Calculated properties

r²SCAN predicts that orthorhombic AgAlSnSe4 (Imma) has an energy separation ΔE to the next valence band of 0.00 eV.
HSE06 predicts that In2O3 (R-3) has a volume of 13.4 Å³/atom. Experimentally, In2O3 (R-3c) has a volume of 12.61 Å³/atom (diffraction).
r2SCAN+rVV10 gives SrGePN3 (Cmc21) a volume of 14.9 Å³/atom.
r²SCAN predicts that monoclinic Sr2SmNbO6 (P21/c) has an electron effective mass m* of 0.94 m0.
r2SCAN with spin–orbit coupling gives electrons in the conduction band of monoclinic Zn3Ta2O8 (C2/c) a thermoelectric power at room temperature and a carrier density of 1e+18 cm⁻³ of -485 uV/K, a thermoelectric power at room temperature and a carrier density of 1e+19 cm⁻³ of -291 uV/K, a thermoelectric power at room temperature and a carrier density of 1e+20 cm⁻³ of -127 uV/K and a thermoelectric power at room temperature and a carrier density of 1e+21 cm⁻³ of -67 uV/K.
r2SCAN+U shifted to the HSE06 gap predicts that LiMnP2O7 (C2) has an absorption threshold for vertical transitions at α = 1 μm⁻¹ of 3.23 eV, a theoretical onset–gap separation (E_onset − E_gap) of 0.26 eV, a direct optical absorption coefficient α at λ = 589 nm of 0.00 per μm and a limiting efficiency of a 0.5-micrometre-thick solar cell based on the direct absorption spectrum of 2.5 %.
HSE06 gives a F atom occupying an O lattice site in trigonal CsY(SeO4)2 (P-3m1) (2d site at (1/3, 2/3, 0.09)) (remark: The perfect crystal gains by a distortion that a defect or a carrier set off in another calculation, so it is probably unstable at 0 K, and these numbers are for the undistorted form) a (+/-) CTL above the VBM of 2.99 eV and a (+/-) CTL below the CBM of 3.17 eV.
r2SCAN+U predicts that BaLa2Co3O9 (P-1) has a volume of 12.0 Å³/atom.